monoclinic YTiO3F [C2/m], n-type carriers; HSE06 + spin-orbit coupling (remark: The electrons are so heavy that they may hop rather than move in bands, which the calculation assumes); S (600 K, doping 1e+18 cm⁻³) -775 uV/K; S (600 K, doping 1e+19 cm⁻³) -577 uV/K; S (600 K, doping 1e+20 cm⁻³) -378 uV/K; S (600 K, doping 1e+21 cm⁻³) -173 uV/K
CaSnIrO6 [P-31c], at 300 K; r2SCAN meta-GGA; median v_g of heat-carrying phonons along the direction of lowest κ 1.5 km s⁻¹; median phonon lifetime (heat-carrying modes, minimum-κ direction) 17 ps
monoclinic Fe3Cr2Si3O12 [Cc]; r2SCAN+U; electron density-of-states effective mass 18 m_0; CB effective density of states at 300 K 1.9e+21 per cm³; gap to the next-higher conduction band in the same spin channel 0.00 eV; energy offset to the CBM of the other spin channel 0.15 eV; density-of-states mass m_d* for holes 22 m_0; valence-band effective DOS at 300 K 2.6e+21 per cm³
monoclinic MoAu5 [P2/m]; MACE-MPA-0 (machine-learned potential); mean atomic volume 17.7 Å³/atom
monoclinic Tl4BiF7 [C2/m]; HSE06 hybrid DFT; calculated E_g 3.75 eV
amorphous Hf-Ti-Zr-O (cation ratio Hf:Ti:Zr = 62:27:11); r2SCAN+rVV10 (remark: a learned potential made the glass); density 7.635 g/cm^3; Young modulus 129.804 GPa; cation coordination number (mean) 6.251; average bond length 2.068 Å; formation energy E_f -3.601 eV per atom
orthorhombic ZnAs [Pbca], on the r2SCAN structure; GLLB-SC; calculated E_g 0.60 eV; vs measured: band gap 0.9 eV (diffuse reflectance)
Sr2CaMgO4 [I-4m2]; SG4; mean atomic volume 14.4 Å³/atom